Calculated properties

Ni2Si(001)/Ba2ZrS4(001) junction
functional: r2SCAN+rVV10
remark: this method failed a lab check: work of separation
work of separation: 1.36 J/m²

TlBaMg2VO4(PO4)2 (P-3)
functional: r2SCAN+rVV10
shear modulus: 38 GPa
Young's modulus: 96 GPa

CdP2 (I4122)
functional: r²SCAN
mean lattice thermal conductivity at 300 K: 5.492 W/(m K)
lattice thermal conductivity across the c axis at 300 K: 4.583 W/(m K)
lattice thermal conductivity along the c axis at 300 K: 7.309 W/(m K)
mean lattice thermal conductivity at 300 K with a single isotope of each element: 5.593 W/(m K)
measured: CdP2 (P43212): thermal conductivity = 15 W/(m K) (single crystal, 300 K)

MgAlPO (P2)
functional: r2SCAN+rVV10
density: 2.67 g/cm³
cohesive energy: 4.74 eV/atom

(221)-oriented Sc3Ge2 surface (P4/mbm)
functional: r²SCAN
work function: 3.72 eV

NaLa2TaS2O4 (P1)
functional: r²SCAN
mean distance from S to its nearest neighbour: 2.501 Å

Hf3Co8Pd (R3m)
functional: r²SCAN
remark: metallic, and in good metals electrons carry most of the heat
bulk over shear modulus: 3.07
longitudinal sound speed: 4.75 km/s
transverse sound speed: 2.26 km/s
mean sound speed: 2.54 km/s
Debye temperature: 320 K
minimum lattice thermal conductivity: 0.92 W/(m K)

InxAl1−xAs (x = 0.4375)/InAs1−xPx (x = 0.625) interface on a (001) InP substrate
functional: HSE06 with spin–orbit coupling
electron barrier from the first layer into the second: -0.483 eV
hole barrier from the first layer into the second: -0.089 eV
theoretical first layer's gap: 1.528 eV
theoretical second layer's gap: 0.956 eV

Al2O3 with a crystalline NbTiC2 metal gate
functional: r²SCAN
remark: a learned potential made the glass
work function of the parted electrode: 3.638 eV
unrelaxed work of separation: 1.161 J/m²

BaPd3S4 (Pm-3n)
functional: r²SCAN
electrons per atom (filled shells, Ba 5p): 6.0
band centre from the Fermi level (filled shells, Ba 5p): -11.01 eV
electrons per atom (filled shells, Pd 4d): 9.0
band centre from the Fermi level (filled shells, Pd 4d): -2.44 eV
electrons per atom (filled shells, S 3p): 4.7
band centre from the Fermi level (filled shells, S 3p): -2.90 eV

Mg2Ga2SeS4 (P-3m1), substitutional Li impurity at the Mg site
functional: r2SCAN+rVV10 with HSE06 band edges
transition level above valence band (0/-1): 0.16 eV
transition level below conduction band (0/-1): 1.18 eV

La4S7 (I-42m)
functional: r²SCAN
mean Bader charge (La): 1.92 e
mean Bader charge (S): -1.10 e

Li3Nb7O19 (P63/m)
functional: r2SCAN shifted to the HSE06 gap
refractive index at long wavelengths: 2.30
electronic permittivity: 5.29
refractive index at 589 nm: 2.39
birefringence at long wavelengths: 0.061
birefringence at 589 nm: 0.076
Abbe number: 19

Er2Si2O7 (P21/c), 300 K
functional: r²SCAN
cubic forces at classical thermal displacements percent of harmonic: 13
four phonon percent of heat carrying phonons scattering: 9
tunnelling percent of conductivity: 5

SrAgZn2In (Imm2)
functional: GGA-PBEsol
lowest optical phonon at the zone centre (negative if imaginary): 69.66 cm⁻¹
electron-phonon coupling constant λ: 0.515
electrons' mean free path at 300 K: 7.065 nm

RaSbO2Br (Cmcm)
functional: r2SCAN shifted to the HSE06 gap
refractive index at 589 nm (along a): 2.01
refractive index at 589 nm (along b): 1.95
refractive index at 589 nm (along c): 2.07

Hf3O5 (I-4m2)
functional: r²SCAN
density: 10.71 g/cm³
energy above competing phases: 194 meV/atom
cohesive energy: 7.54 eV/atom

Y2MgRu3 (P63/mmc), 99Ru Mössbauer spectrum
functional: r²SCAN
isomer shift against Ru metal (Ru): 0.04 mm/s
quadrupole coupling (Ru): 0.25 mm/s
field gradient Vzz (Ru): 3.17 ×10²¹ V/m²
field gradient's asymmetry (Ru): 0.99

La2Pd2O5 (P42/m), La-on-Pd antisite defect, in the growth limit that most favours this defect
functional: r2SCAN with HSE06 band edges
remark: further charges may be stable
formation energy with Fermi level at valence band top (charge +1): 0.73 eV
formation energy with Fermi level at valence band top (charge 0): 2.82 eV

Ba5SrO6 (C2/m), substitutional F impurity at the O site, crystallographic position 8j, x/a = 0.24, y/b = 0.34, z/c = 0.74
functional: HSE
transition level above valence band (+1/0): 3.48 eV
transition level below conduction band (+1/0): 0.00 eV

(211)-oriented Ta6Cu8Be15 surface (Fm-3m)
functional: r²SCAN
surface energy: 2.88 J/m2

A15 Nb3Pt (Pm-3n), substitutional Lu impurity at the Pt site, 1/8 substitution
functional: r2SCAN+D3(BJ)-ATM
density of states within about 0.4 eV of the Fermi level: 0.964 states/eV per atom

L12 Mn3Ge
functional: HISS
remark: doubtful
lowest optical phonon at the zone centre (negative if imaginary): 148.0 cm⁻¹

Sr2PdBi3 (Pmm2)
functional: r2SCAN+rVV10
field gradient Vzz (Pd): -8.40 ×10²¹ V/m²
field gradient's asymmetry (Pd): 0.39
quadrupole coupling size (Pd): 134 MHz
highest NQR line (Pd): 39.1 MHz